Calculated properties

r2SCAN gives gallium antimonate (space group P2/c) a mean electron mass of 0.23 electron masses. r2SCAN predicts that BaGeB2Se6 (space group P1) (at 300 kelvin) has a frequency below which heat is carried in 100 nm grains (50%) of 41 cm-1 and a frequency below which heat is carried in 100 nm grains (90%) of 128 cm-1. r2SCAN+U gives tetragonal perovskite PbVO3 a nearest neighbours (V–O) of 1.65 Å and a nearest neighbours (Pb–O) of 2.39 Å. r2SCAN gives CaInNbO5 (space group C2/c) a quadrupole coupling size (In) of 151 MHz, a highest NQR line (In) of 24.6 MHz, a field gradient Vzz (Nb) of 6.18 ×10²¹ V/m², a field gradient's asymmetry (Nb) of 0.93, a quadrupole coupling size (Nb) of 47.8 MHz and a highest NQR line (Nb) of 7.38 MHz. r2SCAN gives LiGaAs2O7 (space group C2) an electrons per atom (filled shells, As 4p) of 1.2, a band centre from the valence band top (filled shells, As 4p) of -4.73 eV, an electrons per atom (filled shells, O 2p) of 5.0 and a band centre from the valence band top (filled shells, O 2p) of -2.28 eV. r2SCAN predicts that PdV4S8 (space group I-4m2) has an electrons per atom (filled shells, Pd 4d) of 8.9, a band centre from the Fermi level (filled shells, Pd 4d) of -3.02 eV, an electrons per atom (filled shells, V 3d) of 3.7, a band centre from the Fermi level (filled shells, V 3d) of -2.66 eV, an electrons per atom (filled shells, S 3p) of 4.5 and a band centre from the Fermi level (filled shells, S 3p) of -3.73 eV. rev-vdW-DF2 predicts that CdSn2S3 (space group Cmmm) has an energy of formation of -0.6 eV per atom. r2SCAN gives CrNi5Al6 (space group Cmmm) a resistivity times mean free path along worst axis of 29.2 ×10⁻¹⁶ Ω m². r2SCAN gives CrNi14Cu (space group P4/mmm) a magnetisation of 0.39 T and a spin polarisation at Fermi level of -69 %. r2SCAN+rVV10 gives C16H18O3 (space group P21) a nearest neighbours (H–O) of 0.98 Å, a nearest neighbours (C–H) of 1.08 Å, a nearest neighbours (C–C) of 1.34 Å and a nearest neighbours (C–O) of 1.35 Å. r2SCAN gives Ba2VSe3F2 (space group Pnma) an electron mass (along a) of 2.9 m_e and an electron mass (along c) of 12 m_e. r2SCAN gives Mg2Al (space group C2/c) a lattice constant a of 9.066 Å, a lattice constant b of 5.274 Å, a lattice constant c of 5.948 Å, a density of 2.093 g/cm³, a mean distance to the nearest neighbour of 2.997 Å and a β of the conventional cell of 122.5 °. r2SCAN predicts that FrScO2 (space group Pna21) has an energy above hull of 0.0 meV/atom, a density of 5.70 g/cm³ and a formation energy with spin-orbit coupling of -2.872 eV/atom. HSE06 gives CsTe2O6 (space group R-3m) a calculated band gap of 1.5 eV. As measured, CsTe2O6 (R-3m) has a band gap of 1.36 eV (powder, diffuse reflectance). r2SCAN gives Mn (space group I4/mmm) a net moment of 0.0 μB per atom. r2SCAN+U gives Li6NiFe(CO3)2(PO4)2 (space group Pm) a nearest neighbours (C–O) of 1.28 Å, a nearest neighbours (P–O) of 1.52 Å, a nearest neighbours (Li–O) of 1.87 Å, a nearest neighbours (Ni–O) of 2.00 Å and a nearest neighbours (Fe–O) of 2.01 Å. r2SCAN gives a (100) slab of infinite-layer CaCuO2 (CuO termination above CaO, from the bulk band edges) a surface ionization energy of 5.7 eV. r2SCAN gives La12Ni6Te (space group Im-3) a plasma frequency of 1.61 eV, a rms Fermi velocity of 1.46 ×10⁵ m/s and a resistivity times mean free path of 31.0 ×10⁻¹⁶ Ω m². r2SCAN predicts that a (101) slab of MgNi2O4 (space group I41/a) (half a plane of Ni termination above Mg) has a calculated gap at face of 0.24 eV. r2SCAN predicts that Ag8ZnGa2 (space group C2/m) has an elastic constant (C46) of -3.9 GPa. r2SCAN with the coupling to phonons gives LiRu2Si (space group Fm-3m) a Sommerfeld coefficient γ in r2SCAN, with any correction for spin-orbit coupling of 14.74 mJ/(mol K²). r2SCAN+U predicts that nickel metavanadate (space group C2/m) has an elastic constant (C11) of 130 GPa, an elastic constant (C12) of 97.2 GPa, an elastic constant (C13) of 26.3 GPa, an elastic constant (C22) of 225 GPa, an elastic constant (C23) of 88.0 GPa and an elastic constant (C33) of 85.5 GPa. HSE06 with spin–orbit coupling gives electrons in the conduction band of scandium tellurate (space group P321) a Seebeck coefficient at 300 K (doping 1e+18 per cm³) of -481 μV/K, a Seebeck coefficient at 300 K (doping 1e+19 per cm³) of -286 μV/K, a Seebeck coefficient at 300 K (doping 1e+20 per cm³) of -115 μV/K and a Seebeck coefficient at 300 K (doping 1e+21 per cm³) of -32 μV/K. HSE06, as a correction to r2SCAN gives a (0001) slab of GeNb2MoS6 (space group P6322) (against: TiO2) a surface ionisation energy by HSE06 of 4.62 eV and a surface electron affinity by HSE06 of 3.58 eV. AM05 gives Fe6AlGe2 (space group P-62m) a net moment of 1.4 μB per atom. r2SCAN shifted to the HSE06 gap predicts that alumina (space group Pbcn) has a refractive index at 589 nm (along a) of 1.75, a refractive index at 589 nm (along b) of 1.75 and a refractive index at 589 nm (along c) of 1.76. In experiments on Al2O3 (sapphire, R-3c), the refractive index is 1.71 (single crystal, at 3000 nm, in the basal plane, 298 K) and the refractive index is 1.7604 (at 589.3 nm, along c, 293 K). r2SCAN+rVV10 predicts that the (01-13) surface of Janus SnSeS (space group P3m1) has a surface energy of 0.3 J/m². r2SCAN gives SrPbGeO4 (space group P212121) a hole Frohlich coupling of 6.13 and a mean longitudinal polar phonon of 44 meV. PBEsol predicts that TiCo2Al2 (space group I4/mmm) (pressurized to 4 GPa) has a lattice constant a of 2.729 Å, a lattice constant c of 17.02 Å, a density of 5.758 g/cm³, a mean distance to the nearest neighbour of 2.483 Å, a shortest distance from Co to its first shell of neighbours of 2.383 Å and a longest distance from Co to its first shell of neighbours of 2.924 Å. HSE06+BSE gives C2H6Cl2SO (space group P21) a binding energy of the lowest direct exciton of 2.509 eV and an energy of the lowest bright exciton of 2.734 eV. PBEsol gives MoB (space group I41/amd) (at 4 GPa) a volume of 10 Å³ per atom. As measured, MoB (I41/amd) at ambient pressure has a volume of 10.23 Å³/atom (diffraction). r2SCAN gives Hf2CoAl8 (space group P4/mmm) a reflectance (450 nm) of 50 %, a reflectance (550 nm) of 49 %, a reflectance (633 nm) of 53 % and a reflectance (650 nm) of 54 %.